DFT results

We ran r2SCAN + SOC on p-type carriers in alpha-BaZr(PO$_{4}$)$_{2}$ (C2/m) and found that its peak relaxation-time-normalized power factor at 300 K is 15 ×10¹⁰ W/(m K² s), its peak relaxation-time-normalized power factor at 600 K is 25 ×10¹⁰ W/(m K² s) and its peak relaxation-time-normalized power factor at 900 K is 28 ×10¹⁰ W/(m K² s).
We ran GGA-PBEsol on Be$_{2}$Ta (P6/mmm) and found that its ρλ perpendicular to the c-axis is 21.09 10⁻¹⁶ Ω m² and its ρλ along the c-axis is 6.410 10⁻¹⁶ Ω m².
We ran HSE06+D3 on C$_{6}$F$_{4}$I$_{2}$ (P2$_{1}$/c) and found that its lattice parameter a is 8.135 angstrom, its b is 6.046 angstrom, its c-axis length is 9.289 angstrom, its ρ is 2.976 g cm⁻³, its average nearest-neighbor distance is 1.466 angstrom and its conventional unit cell angle β is 101.0 deg. Experimentally, it has a = 6.219, b = 11.617, c = 5.788 Å (180 K, X-ray diffraction, on the paper's own axes).
We ran r²SCAN on MgZr2Al (P4/mmm) and found that its magnitude of C$_{Q}$(Zr) is 14.6 MHz, its maximum zirconium nuclear quadrupole resonance (NQR) frequency is 3.93 MHz, its main component V$_{zz}$ of the EFG tensor at Al is -1.39 ×10²¹ V/m², its EFG asymmetry (Al) is 0.00, its magnitude of C$_{Q}$(Al) is 4.92 MHz and its maximum aluminum nuclear quadrupole resonance (NQR) frequency is 1.47 MHz.
We ran r2SCAN+rVV10 on PdBiSb (P21/m) and found that its number of 5s electrons per antimony atom in filled states is 1.8, its Sb 5s-band center vs. E$_{F}$ (occupied states) is -9.28 eV, its number of 5p electrons per antimony atom in filled states is 3.2 and its Sb 5p-band center vs. E$_{F}$ (occupied states) is -3.47 eV.
When Tb$_{2}$CoGa$_{8}$ (P4/mmm) is calculated with r²SCAN, the mean atoms-in-molecules (AIM) basin volume for Tb is 16.4 Å³, the mean atoms-in-molecules (AIM) basin volume for Co is 14.0 Å³ and the mean atoms-in-molecules (AIM) basin volume for Ga is 18.5 Å³.
When WAlGe (P3$_{2}$12) is calculated with r²SCAN, the shear modulus G is 126 GPa and the Young's modulus E is 310 GPa.
We ran HSE on the Sc$_{\mathrm{i}}$ defect in scandium orthoaluminate perovskite (Pnma) (remark: further charges may be stable) and found that its (2+/+) charge transition level above the VBM is 4.79 eV and its (2+/+) charge transition level below the CBM is 1.78 eV.
When BaNd$_{2}$ZnO$_{5}$ (I4/mcm) is calculated with r²SCAN (remark: 4f levels left out), the pressure derivative of the band gap is -8.0 meV/GPa, the calculated band gap volume deformation potential is 1.03 eV, the calculated volume deformation potential of the minimum direct band gap is 0.02 eV and the bulk modulus of elasticity is 128 GPa.
We ran HSE on the (Va$_{\mathrm{Al}}$ + H$_{\mathrm{i}}$) complex in alpha-aluminium oxide (remark: the host may rearrange around v_Al–H_i(+2); v_Al(+3) can rearrange into a lower defect; the host may rearrange around v_Al(+3); v_Al can rearrange into a lower defect) and found that its binding energy of the complex (isolated defects minus complex) for Fermi level at the valence band maximum is 0.73 eV.
When Ba$_{2}$PdPt$_{3}$Sb$_{4}$ (P$\bar{4}$m2) is calculated with r²SCAN, the ρ is 9.91 g cm⁻³.
We ran r²SCAN on YMgGaS4 (Imma) and found that its CBM effective mass is 0.24 m₀.